{"formula": "rhombohedral FeCrF6", "sg": "R-3, No. 148", "xc": "r2SCAN+U", "remark": "without LO-TO splitting", "highest-frequency Γ mode without LO–TO splitting [cm-1]": 631}
{"formula": "La3As2Bi", "sg": "P-3m1", "case": "on the lattice of Y3As2Bi", "xc": "MACE-MPA-0 (machine-learned potential)", "remark": "without LO-TO splitting", "highest-frequency Γ mode without LO–TO splitting [cm-1]": 202}
{"formula": "orthorhombic scandium vanadate (ScVO4)", "sg": "Cmcm, No. 63", "measured": "ScVO4 (I41/a): highest zone-centre phonon 826.1 cm⁻¹ (powder, Raman)", "xc": "r²SCAN", "remark": "without LO-TO splitting", "highest-frequency Γ mode without LO–TO splitting [cm-1]": 939}
{"formula": "orthorhombic Li2NiMn2O6", "sg": "Cmce, No. 64", "xc": "r2SCAN+U", "remark": "has imaginary modes; without LO-TO splitting", "highest-frequency Γ mode without LO–TO splitting [cm-1]": 679}
{"formula": "AlB3P2Sb2", "sg": "Cmm2", "xc": "r²SCAN", "remark": "without LO-TO splitting", "highest-frequency Γ mode without LO–TO splitting [cm-1]": 634}
{"formula": "CaWO4", "sg": "I41/a", "case": "+0.75% biaxial strain in the (001) plane", "measured": "unstrained CaWO4 (I41/a): highest zone-centre phonon 910 cm⁻¹ (spontaneous Raman)", "xc": "GGA-PBEsol", "remark": "without LO-TO splitting", "highest-frequency Γ mode without LO–TO splitting [cm-1]": 903}
{"formula": "orthorhombic K2SmMoO4(PO4)", "sg": "Ibca, No. 73", "xc": "r²SCAN", "remark": "without LO-TO splitting", "highest-frequency Γ mode without LO–TO splitting [cm-1]": 1139}
{"formula": "Y2MgAl", "sg": "P4/mmm", "xc": "HSE", "remark": "without LO-TO splitting", "highest-frequency Γ mode without LO–TO splitting [cm-1]": 236}
{"formula": "orthorhombic Hg2GeO4", "sg": "Fddd, No. 70", "xc": "r²SCAN", "remark": "without LO-TO splitting", "highest-frequency Γ mode without LO–TO splitting [cm-1]": 782}
{"formula": "monoclinic Ca2HfTiO6", "sg": "P21/c, No. 14", "xc": "r²SCAN", "remark": "without LO-TO splitting", "highest-frequency Γ mode without LO–TO splitting [cm-1]": 802}
{"formula": "monoclinic LuIn4", "sg": "P21/m, No. 11", "xc": "GGA-PBEsol", "remark": "without LO-TO splitting", "highest-frequency Γ mode without LO–TO splitting [cm-1]": 138}
{"formula": "orthorhombic LaLuSe3", "sg": "Pnma, No. 62", "xc": "MACE-MPA-0+D3(BJ) (machine-learned potential)", "remark": "without LO-TO splitting", "highest-frequency Γ mode without LO–TO splitting [cm-1]": 207}
{"formula": "monoclinic yttrium(III) selenide (Y2Se3)", "sg": "C2/m, No. 12", "case": "-3% equibiaxial strain in (001)", "xc": "HSE", "remark": "without LO-TO splitting", "highest-frequency Γ mode without LO–TO splitting [cm-1]": 238}
{"formula": "LaPbSbO6", "sg": "P312", "case": "+1% biaxial strain in the (11-20) plane", "xc": "GGA-PBEsol", "remark": "without LO-TO splitting", "highest-frequency Γ mode without LO–TO splitting [cm-1]": 629}
{"formula": "hexagonal triiron nitride (Fe3N)", "sg": "P6322, No. 182", "xc": "r²SCAN", "remark": "without LO-TO splitting", "highest-frequency Γ mode without LO–TO splitting [cm-1]": 569}
{"formula": "orthorhombic NdIr2B2", "sg": "Fddd, No. 70", "xc": "r²SCAN", "remark": "without LO-TO splitting", "highest-frequency Γ mode without LO–TO splitting [cm-1]": 811}